For cadmium (Cd), the ionization potential is 8.99 eV. Tables give the ionization potential of arsenic (As) as 9.79 eV.